Calculations on AuPb3 alloyed with Sn at 10 of 24 Pb positions with r²SCAN yield a relative formation volume of -0.42 %, a formation energy (E_form) of -0.0645 eV/atom and a signed distance to the convex hull of competing phases (negative if stable) of 0.0400 eV/atom.
Calculations on LaCuAl4 (Cmcm) with r²SCAN yield an energy above the convex hull of 44 meV per atom, an atomization energy per atom of 4.09 eV per atom, a density of states at the Fermi level of 0.28 per eV per atom, a bare Sommerfeld coefficient of 4.02 mJ/(mol K²) and a mass density of 4.59 g/cm^3.
Calculations on HfWGa (Pmmn) with r²SCAN yield an energy above the convex hull of 80 meV per atom, an atomization energy per atom of 6.05 eV per atom, a density of states at the Fermi level of 0.38 per eV per atom, a bare Sommerfeld coefficient of 2.67 mJ/(mol K²), a mass density of 13.72 g/cm^3 and a formation energy per atom including spin-orbit coupling of -0.320 eV per atom.
Calculations on Ca6FNSn2 (Fm-3m) with r²SCAN yield a vib. entropy (50 K) of 32 J/(mol K), a vib. entropy (100 K) of 109 J/(mol K), a vib. entropy (200 K) of 236 J/(mol K), a vib. entropy (298 K) of 325 J/(mol K), a vib. entropy (600 K) of 491 J/(mol K) and a vib. entropy (1000 K) of 617 J/(mol K).
With r2SCAN, harmonic, we obtain for tungsten monoboride (WB) (Pnma) a ratio of the frequencies just above and just below the lowest phonon gap in r2SCAN (1 for a gapless spectrum) of 2.28, a zero-point energy (ZPE) calculated with r2SCAN of 67.6 meV per atom and a phonon entropy at 298 K calculated with r2SCAN of 42.2 J/(mol K). When WB (tetragonal, I41/amd) is measured, the standard entropy is 33.1 J/(mol K) (298 K).
Calculations on the Ti-Ta-Co compound TiTaCo (Fddd) with r²SCAN yield an energy above the convex hull of 123 meV per atom, an atomization energy per atom of 5.94 eV per atom, a density of states at the Fermi level of 0.96 per eV per atom, a bare Sommerfeld coefficient of 6.75 mJ/(mol K²), a mass density of 10.63 g/cm^3 and a formation energy per atom including spin-orbit coupling of -0.158 eV per atom.
Calculations on rubidium tetrachloromanganate(II) (Rb2MnCl4) (I4/mmm) with r2SCAN+U+rVV10 yield a constant-volume heat capacity (Cv, 50 K) of 82.6 J/(mol K), a constant-volume heat capacity (Cv, 100 K) of 133.0 J/(mol K), a constant-volume heat capacity (Cv, 200 K) of 161.7 J/(mol K), a constant-volume heat capacity (Cv, 298 K) of 168.0 J/(mol K), a constant-volume heat capacity (Cv, 600 K) of 172.9 J/(mol K) and a constant-volume heat capacity (Cv, 1000 K) of 174.3 J/(mol K).
Calculations on the Ba-Mg-Bi compound Ba2MgBi2 (Cmc21) with r2SCAN+rVV10 yield a constant-volume heat capacity (Cv, 50 K) of 73.5 J/(mol K), a constant-volume heat capacity (Cv, 100 K) of 104.0 J/(mol K), a constant-volume heat capacity (Cv, 200 K) of 118.5 J/(mol K), a constant-volume heat capacity (Cv, 298 K) of 122.0 J/(mol K), a constant-volume heat capacity (Cv, 600 K) of 124.0 J/(mol K) and a constant-volume heat capacity (Cv, 1000 K) of 124.5 J/(mol K).
Calculations on Mo2In2C (molybdenum indium carbide) (P63/mmc) (under biaxial strain of +1% in the (0001) plane) with PBEsol+DMFT yield a Sommerfeld constant of 6.055 mJ/(mol K²).
Calculations on the Nb-V-Al compound NbVAl (Imma) with r²SCAN yield an energy above the convex hull of 107 meV per atom, an atomization energy per atom of 5.15 eV per atom, a density of states at the Fermi level of 0.72 per eV per atom, a bare Sommerfeld coefficient of 5.07 mJ/(mol K²) and a mass density of 6.04 g/cm^3.
Calculations on ZrPdAuIn (F-43m) with r²SCAN yield an energy above the convex hull of 37 meV per atom, an atomization energy per atom of 4.55 eV per atom, a density of states at the Fermi level of 0.40 per eV per atom, a bare Sommerfeld coefficient of 3.80 mJ/(mol K²), a mass density of 11.38 g/cm^3 and a formation energy per atom including spin-orbit coupling of -0.657 eV per atom.
With r²SCAN, we obtain for the Y-Zr-Pt compound YZrPt (Pnma) an energy above the convex hull of 0.0 meV per atom, an atomization energy per atom of 6.13 eV per atom, a density of states at the Fermi level of 0.78 per eV per atom, a bare Sommerfeld coefficient of 5.55 mJ/(mol K²), a mass density of 9.07 g/cm^3 and a formation energy per atom including spin-orbit coupling of -0.978 eV per atom.
Calculations on HfNiGe (hafnium nickel germanide) (Pnma) with r²SCAN yield a lowest ω_opt(Γ) (< 0 if imaginary) of 86.73 cm⁻¹, a coefficient of linear expansion at room temperature averaged over the three principal axes of 8.991 ×10⁻⁶ K⁻¹, a mode-averaged Grüneisen parameter at room temperature of 1.816, a C_P(T = 300 K) of 71.85 J/(mol K) and a S_298.15 of 97.11 J/(mol K).
With r²SCAN, we obtain for manganese monogermanide (MnGe) (C2/m) an energy above the convex hull of 53 meV per atom, an atomization energy per atom of 3.66 eV per atom, a density of states at the Fermi level of 0.33 per eV per atom, a bare Sommerfeld coefficient of 1.54 mJ/(mol K²) and a mass density of 6.54 g/cm^3. Measurements on MnGe (P213) find a Sommerfeld coefficient of 16 mJ/(mol K²).
Calculations on HoTiSi (holmium titanium silicide) (P4/nmm) with r²SCAN yield a vib. entropy (50 K) of 8.1 J/(mol K), a vib. entropy (100 K) of 28.5 J/(mol K), a vib. entropy (200 K) of 65.4 J/(mol K), a vib. entropy (298 K) of 91.5 J/(mol K), a vib. entropy (600 K) of 141.6 J/(mol K) and a vib. entropy (1000 K) of 179.4 J/(mol K).
Calculations on Sc6RuS2 (scandium ruthenium sulfide) (P-62m) with PBEsol+DMFT yield a Sommerfeld constant of 16.812 mJ/(mol K²).
Calculations on Zn2Mn3O8 (P63mc) with r2SCAN+U yield a constant-volume heat capacity (Cv, 50 K) of 21 J/(mol K), a constant-volume heat capacity (Cv, 100 K) of 74 J/(mol K), a constant-volume heat capacity (Cv, 200 K) of 173 J/(mol K), a constant-volume heat capacity (Cv, 298 K) of 233 J/(mol K), a constant-volume heat capacity (Cv, 600 K) of 296 J/(mol K) and a constant-volume heat capacity (Cv, 1000 K) of 313 J/(mol K).
Calculations on the Y-Fe compound Y2Fe (I4/mmm) with r2SCAN+rVV10 yield an energy above the convex hull of 178 meV per atom, an atomization energy per atom of 4.36 eV per atom, a density of states at the Fermi level of 1.13 per eV per atom, a bare Sommerfeld coefficient of 7.95 mJ/(mol K²) and a mass density of 5.16 g/cm^3.
With r²SCAN, we obtain for indium phosphide (InP) (Cmc21) a coefficient of linear expansion at room temperature averaged over the three principal axes of 4.190 ×10⁻⁶ K⁻¹, a mode-averaged Grüneisen parameter at room temperature of 0.588, a C_P(T = 300 K) of 45.24 J/(mol K) and a S_298.15 of 63.72 J/(mol K). In experiments on InP (F-43m), the Grüneisen parameter is 0.6 (high-temperature value, thermal expansion), the heat capacity is 45.4 J/(mol K) (298.15 K, evaluated compilation) and the standard entropy is 59.8 J/(mol K) (298 K). In experiments on InP (sphalerite, F-43m), the linear thermal expansion coefficient is 4.6 10⁻⁶/K (300 K).
With r²SCAN, we obtain for BNRhSr (P4/nmm) an energy above the convex hull of 28 meV per atom, an atomization energy per atom of 5.48 eV per atom, a density of states at the Fermi level of 0.28 per eV per atom, a bare Sommerfeld coefficient of 2.60 mJ/(mol K²) and a mass density of 6.28 g/cm^3.
With PBEsol+DMFT, we obtain for RuIr3 (I4/mmm) a Sommerfeld constant of 9.064 mJ/(mol K²).
Calculations on the Sc-Cu-Au compound ScCu8Au3 (P3m1) with r²SCAN yield an energy above the convex hull of 80 meV per atom, an atomization energy per atom of 3.94 eV per atom, a density of states at the Fermi level of 0.34 per eV per atom, a bare Sommerfeld coefficient of 9.5 mJ/(mol K²), a mass density of 11.64 g/cm^3 and a formation energy per atom including spin-orbit coupling of -0.159 eV per atom.
With r2SCAN+U, we obtain for cobalt antimonate (CoSb2O6) (P-31m) a constant-volume heat capacity (Cv, 50 K) of 20.7 J/(mol K), a constant-volume heat capacity (Cv, 100 K) of 60.3 J/(mol K), a constant-volume heat capacity (Cv, 200 K) of 124.2 J/(mol K), a constant-volume heat capacity (Cv, 298 K) of 163.8 J/(mol K), a constant-volume heat capacity (Cv, 600 K) of 205.2 J/(mol K) and a constant-volume heat capacity (Cv, 1000 K) of 216.9 J/(mol K).
With r²SCAN, we obtain for Y3ScS6 (yttrium scandium sulfide) (R-3) a vib. entropy (50 K) of 24 J/(mol K), a vib. entropy (100 K) of 86 J/(mol K), a vib. entropy (200 K) of 206 J/(mol K), a vib. entropy (298 K) of 293 J/(mol K), a vib. entropy (600 K) of 459 J/(mol K) and a vib. entropy (1000 K) of 585 J/(mol K).